Calculated properties

| Crystal | Space group | Case | expt. | Functional | Remark | Result |
|---|---|---|---|---|---|---|
| K2RuONI5 | Pnma, No. 62 | - | - | r2SCAN+rVV10 | - | field gradient Vzz (N) -2.84 ×10²¹ V/m²; field gradient's asymmetry (N) 0.10; quadrupole coupling size (N) 1.41 MHz; highest NQR line (N) 1.09 MHz |
| W2Ru2CuNi3 | Fmmm, No. 69 | - | - | DFT-HSE06 | - | formation energy 0.14 eV per atom |
| CsPrW2O8 | C2/c, No. 15 | - | - | r2SCAN shifted to the HSE06 gap | - | refractive index at 589 nm (at 60° from c) 2.07; refractive index at 589 nm (at 20° from a) 2.12; refractive index at 589 nm (along b) 2.13 |
| antifluorite Mg2Si | - | - | band gap 0.78 eV (optical indirect gap) | DD-RSH-CAM | - | theoretical band gap 0.54 eV |
| ThCo2 | P4332, No. 212 | - | - | DFT-r2SCAN | - | theoretical band gap 0.00 eV |
| VRh2Zn | Fm-3m, No. 225 | - | - | DFT-r2SCAN | - | reflectance (450 nm) 62 %; reflectance (550 nm) 55 %; reflectance (633 nm) 54 %; reflectance (650 nm) 54 % |
| Bi2AsN | P4/mmm | - | - | DFT-r2SCAN | - | density of states within about 0.2 eV of the Fermi level 0.183 states/eV per atom |
| Ba(PF6)2 | P-4m2, No. 115 | - | - | r2SCAN+rVV10 | without LO-TO splitting | highest zone-center phonon 886 cm⁻¹ |
| ordered Cd0.25Zn0.75Se | R3m, No. 160 | -1.2% isotropic strain within the (11-20) plane | - | DFT-PBEsol | - | lowest optical phonon at the zone centre (negative if imaginary) 31.47 cm⁻¹ |
| wurtzite BeS | - | - | - | DFT-HSE06 | - | highest zone-centre vibration of the computed cell 616.9 cm⁻¹ |
| LiNi4Zn3(112) | Pmmm, No. 47 | - | - | RPBE | relaxed again to an a axis 15% longer than its try's | adsorption energy of H by RPBE -0.67 eV |
| AgCuIn2S4 | I-42m, No. 121 | - | - | r2SCAN+SOC | The undoped crystal's own electrons and holes change the coefficient by 10 μV/K or more up to 10¹⁹ per cm³ at 600 K and up to 10²⁰ at 900 K, and the second set's often at heavier doping and lower temperature too. Those values, of which some even have their sign reversed, hang on the gap, and on giving electrons and holes the same relaxation time. r2SCAN usually makes a gap too narrow. HSE06 gives these bands a gap of 1.09 eV | undoped Seebeck coefficient with scattering by density of states (300 K) -467 μV/K; undoped Seebeck coefficient with scattering by density of states (600 K) -216 μV/K; undoped Seebeck coefficient with scattering by density of states (900 K) -140 μV/K |
| GaBr2I | P63/mmc, No. 194 | - | - | DFT-HSE06 | doubtful: it relaxed to a cell whose proportions differ from the given one's by over 8% | formation energy -0.37 eV per atom |
| LaIrAuAl5 | Imm2 | - | - | DFT-r2SCAN | - | states at Fermi level with spin-orbit coupling 0.29 per eV per atom |
| Sr4Pt2Bi5 | P2/m, No. 10 | - | - | r2SCAN+rVV10 | - | reflectance (450 nm) 48 %; reflectance (550 nm) 46 %; reflectance (633 nm) 47 %; reflectance (650 nm) 47 % |
| TlAcI | R-3m | at 600 K | - | r2SCAN+rVV10 | - | median speed (heat carriers along the best direction) 0.99 km/s; median lifetime (heat carriers along the best direction) 13 ps |